Crystal  Space group  Case  Method  Remark  Result  measured
antifluorite lithium telluride  -  -1.5% biaxial strain in the (001) plane  DFT (PBEsol)  -  mean atomic volume 22 A^3/atom  unstrained Li2Te (Fm-3m): volume = 22.93 Å³/atom (diffraction)
sodium barium neptunium oxide (NaBa3NpO6)  R-3c, #167  -  r2SCAN meta-GGA  -  in-plane electron effective mass m*_ab 30 m_e; c-axis electron effective mass 12 m_e  -
barium magnesium copper phosphide (BaMgCu2P2)  P-3m1, #164  -  AM05  doubtful: it includes the strain energy of another functional's geometry  formation energy from the elements -0.6 eV per atom  -
Ni-Ta-Ga compound Ni2TaGa  Fm-3m, #225  -  r2SCAN meta-GGA  -  λ_dip (reflectance) 700 nm; R at the reflectance dip 36 %  -
BaSrAgSn  F-43m  -  r2SCAN meta-GGA  -  average QTAIM atomic volume of Ba 29.1 Å³; average QTAIM atomic volume of Sr 22.1 Å³; average QTAIM atomic volume of Ag 36.0 Å³; average QTAIM atomic volume of Sn 48.8 Å³  -
Mo-Zn compound MoZn7  Fm-3m, #225  -  r2SCAN meta-GGA  -  ε_2^inter(0.5 eV) 67; ε_2^inter(0.75 eV) 53; ε_2^inter(1 eV) 30; ε_2^inter(1.25 eV) 20; ε_2^inter(1.5 eV) 17; ε_2^inter(2 eV) 16  -
tantalum tungsten manganese boride (TaW2MnB4)  Pmm2, #25  -  r2SCAN meta-GGA  -  average QTAIM atomic volume of Ta 11.7 Å³; average QTAIM atomic volume of W 13.4 Å³; average QTAIM atomic volume of Mn 9.3 Å³; average QTAIM atomic volume of B 8.4 Å³  -
yttrium scandium nitride (YScN2)  P4/mmm, #123  3 + 3 superlattice  r2SCAN meta-GGA  -  compression modulus 183 GPa  -
Be2F4Li3O4P  I-4, #82  -  r2SCAN meta-GGA  -  compression modulus 60 GPa  -
Ce5CmN6  C2/m  -  HSE06 hybrid DFT  -  computed electronic band gap 0.0 eV  -
double perovskite Ca2FeO6Ta  -  at 300 K  r²SCAN+U  -  median mean free path of heat-carrying phonons 31 nm; κ-weighted median phonon speed 3.3 km s⁻¹; median lifetime of heat-carrying phonons 7.6 ps  -
OsNi4  Immm  -  DFT (PBEsol)  -  computed electronic band gap 0.0 eV  -
molybdenum dibromide dioxide  Cc, #9  -  r²SCAN and r²SCAN+rVV10  signs depend on the cell's orientation  linear EO (Pockels) coefficient r33 -13.9 pm/V; linear EO (Pockels) coefficient r31 4.11 pm/V; linear EO (Pockels) coefficient r53 3.42 pm/V; linear EO (Pockels) coefficient r13 -2.65 pm/V; linear EO (Pockels) coefficient r42 -0.44 pm/V; linear EO (Pockels) coefficient r23 0.43 pm/V  -
scandium vanadium nitride (Sc5VN6)  C2/m, #12  -  r2SCAN meta-GGA  -  G 154 GPa; Young's modulus 372 GPa; Poisson's ratio (μ) 0.21; volumetric mass density 4.56 g/cc; bulk modulus 212 GPa; universal anisotropy index A^U 0.15  -
a-ZrO2  -  Pb_Zr  HSE06 hybrid DFT  this method failed its lab check; a learned potential made the glass  standard deviation over sites of the 0/-1 transition level above the valence band edge 0.29 eV; standard deviation over sites of the -1/-2 transition level above the valence band edge 0.20 eV; standard deviation over sites of the 0/-2 transition level above the valence band edge 0.24 eV  -
Zr2CrZn  P4/mmm  (110) surface, 4.6 Å film  DFT (PBEsol)  -  electronic density of states near the Fermi level (within about 0.2 eV) 1.152 states/eV per atom; near-E_F spin polarization -16.34 %; maximum site-projected spin moment 1.091 μB  -
BiBr3Cl3HgK  P1, #1  -  r²SCAN+D4  -  computed electronic band gap 3.0 eV  -
rosiaite-type lead metaantimonate  -  holes  r²SCAN + spin-orbit coupling  -  peak thermoelectric power factor per relaxation time at 600 K for a thermopower magnitude of 100 μV/K or more 25 ×10¹⁰ W/(m K² s)  -
Pd3Bi2Se2  C2/m  -  HSE06 + spin-orbit coupling  -  intrinsic conductivity per relaxation time σ/τ at 300 K along the least conductive axis 130 ×10¹⁸ per Ω m s; intrinsic conductivity per relaxation time σ/τ at 600 K along the least conductive axis 130 ×10¹⁸ per Ω m s; intrinsic conductivity per relaxation time σ/τ at 900 K along the least conductive axis 130 ×10¹⁸ per Ω m s  -
Ca3GeS4  Pmm2, #25  -  HSE06 hybrid DFT  -  computed electronic band gap 1.6 eV  -
As12Be8MnP4Si7  P1, #1  -  r2SCAN meta-GGA  -  volumetric mass density 3.79 g/cc; signed distance to the hull of all other phases (positive above) 44 meV atom⁻¹; cohesion energy 3.86 eV per atom; density of states at the Fermi level 0.10 per eV per atom  -
GeKLaS4  P21, #4  CB electrons  r²SCAN + spin-orbit coupling  -  maximum power factor divided by relaxation time at 300 K 8.3 ×10¹⁰ W/(m K² s); maximum power factor divided by relaxation time at 600 K 16 ×10¹⁰ W/(m K² s); maximum power factor divided by relaxation time at 900 K 19 ×10¹⁰ W/(m K² s)  -
magnesium platinum silver boride (Mg2Pt4Ag2B)  I4/mmm, #139  -  PET-OMAD-S (machine-learned potential)  -  compression modulus 155 GPa  -
zirconium titanium sulfide (ZrTiS4)  P2/m, #10  +3% biaxial strain in the (100) plane  HSE06+D3  -  mean atomic volume 22 A^3/atom  -